DFT results

monoclinic K3SrEu2O6 [C2/m] / DFT (r2SCAN) / net magnetic moment μ: 0.92 Bohr magnetons per atom
orthorhombic LaPd5Sn2 [Immm] / DFT (r2SCAN) / plasma energy ħω_p: 4.08 eV / square root of the mean-square Fermi velocity: 4.97 ×10⁵ m/s / resistivity–mean free path product (ρλ): 16.7 ×10⁻¹⁶ Ω m² / smallest intraband plasma frequency: 3.23 eV / largest principal value of ω_p: 5.04 eV / electrical resistivity times electron mean free path (ρ·λ) for transport along the best axis: 11.3 ×10⁻¹⁶ Ω m²
trigonal Sr3SeTe2 [P-3m1] / PBEsol+D3(BJ) (remark: doubtful: it includes the strain energy of another functional's geometry) / formation energy from the elements: -1.84 eV atom⁻¹
hexagonal cesium tetragermanate [P63/m] / DFT (r2SCAN) / calculated min. direct gap: 3.68 eV
orthorhombic CrRh5Pt6 [Immm] / DFT (r2SCAN) / calculated band gap E_g: 0.00 eV
rhombohedral dizinc stannate [R-3] / DFT (r2SCAN) / compression modulus: 102 GPa [expt.: Zn2SnO4 (inverse cubic spinel, Fd-3m): bulk modulus = 150 GPa (300 K, high-pressure synchrotron powder XRD)]
monoclinic Ca3Au7Si4 [C2/m] / DFT (r2SCAN) / mean atoms-in-molecules (AIM) charge on Ca: 1.44 e / mean atoms-in-molecules (AIM) charge on Au: -0.82 e / mean atoms-in-molecules (AIM) charge on Si: 0.35 e
orthorhombic K3Na6As2P [Immm], +3% (010) biaxial strain / hybrid DFT (HSE06) / V/N: 25.4 Å3/atom
tetragonal Fe8Rh3Pd [P4/mmm] / r²SCAN+DMFT at 600 K with a fixed double counting / magnetic-ion PDOS normalized to the total DOS at the poorer DMFT gap edge (0 when the gap is absent or determined by a wide band): 0.00 % / DMFT lasting moment m averaged over the Fe sites: 2.42 μB
orthorhombic PbBi4Nb2O11Te [Pmc21] / DFT (r2SCAN) / D_calc: 8.47 g/cc / E_hull (compound itself excluded from the hull): 12 meV per atom / E_coh per atom: 4.91 eV atom⁻¹
orthorhombic YNi3B [Imma] / DFT (r2SCAN) / electric field gradient (EFG) V_zz at yttrium nuclei: 1.05 ×10²¹ V/m² / asymmetry parameter η of the Y EFG tensor: 0.61 / electric field gradient (EFG) V_zz at boron nuclei: -0.83 ×10²¹ V/m² / asymmetry parameter η of the B EFG tensor: 0.37 / absolute value of the nuclear quadrupole coupling constant of boron: 0.812 MHz / maximum boron nuclear quadrupole resonance (NQR) frequency: 0.415 MHz
orthorhombic Na2MgZnP2 [Pna21] / DFT (r2SCAN) / formation energy from the elements: -0.60 eV atom⁻¹
rhombohedral MgMnC2O6 [R-3], -1.5% (10-10) biaxial strain / DFT-PBEsol / lowest optical-branch frequency at the BZ center (negative for an imaginary mode): 168.9 cm-1
trigonal Ti2CoNi2Si4 [P-3m1], neutral Si-on-Ni antisite defect, 36-atom supercell, elemental reference states / DFT (r2SCAN) / energy of formation: 1.91 eV
orthorhombic Nb3MoRu [Cmcm] / DFT (r2SCAN) / electric field gradient (EFG) V_zz at molybdenum nuclei: -2.81 ×10²¹ V/m² / asymmetry parameter η of the Mo EFG tensor: 0.19 / absolute value of the nuclear quadrupole coupling constant of molybdenum: 1.49 MHz / maximum molybdenum nuclear quadrupole resonance (NQR) frequency: 0.445 MHz / electric field gradient (EFG) V_zz at ruthenium nuclei: 1.52 ×10²¹ V/m² / asymmetry parameter η of the Ru EFG tensor: 0.83
hexagonal Ta2W2MoN5 [P-6m2], neutral N vacancy (next to 3 Mo and 3 W), 40-atom supercell, elemental reference states / PET-OMat-S (machine-learned potential) / energy of formation: 0.29 eV